Calculated properties

formula	symmetry	case	experiment	functional	remark	result
β-brass (CuZn)	Pm-3m	-	volume 12.77 Å³/atom (diffraction)	PBE+D3(BJ)	-	volume 12.4 Å3/atom
cubic LaH3	-	-	-	PBEsol	-	volume 10.4 Å3/atom
rock-salt TiN	Fm-3m	at 4.5 GPa	TiN (Fm-3m) at ambient pressure: volume 9.49 Å³/atom (diffraction)	PET-MAD-S 1.6 (machine-learned potential)	-	volume 9.4 Å3/atom
MgSiF6	R-3	gap: HSE06, wavelength: 157, thickness: 500	-	r2SCAN with independent particles and HSE06's gap, at long wavelengths	-	static refractive index in the independent-particle approximation 1.36; long-wavelength birefringence in the independent-particle approximation 0.001
ferroelectric LiTaO3	R3c	-	-	r2SCAN	-	maximum phonon frequency ω_max at the Gamma point (no NAC) 917 cm⁻¹; scattering efficiency S of the strongest band at Raman shifts from 120 to 400 cm⁻¹ 399.2 10⁻⁹ per cm and steradian; combined scattering efficiency of all Raman peaks from 120 to 400 cm⁻¹ (longitudinal optical phonons omitted) 1393.8 10⁻⁹ per cm and steradian; Raman area ratio A_peak/A_total (strongest peak within 120–400 cm⁻¹ over full spectrum) 18 %
KNaCrCl4	P21	-	-	r2SCAN+rVV10	-	net magnetic moment μ 0.00 μB per atom
ScCr2Ga	Fm-3m	-	-	HSE06+D3	-	formation enthalpy -0.41 eV per atom
CdZn2S2Se	I-4m2	-	-	PBEsol	without LO-TO splitting	highest optical phonon frequency at Γ 307 cm⁻¹
Ba4NI4Cl	I222	-	-	HSE06	-	calculated bandgap 2.72 eV
Th4Si3	I-43d	-	-	PBEsol, Reuss's bound at 300 K	-	PBEsol Reuss bulk modulus K_R at 300 K 86.9 GPa
GeAsSe	Pnna	-	-	r2SCAN+rVV10	-	net magnetic moment μ 0.00 μB per atom
NaW2O6	P4/mmm	-	-	HSE06	-	volume 12.4 Å3/atom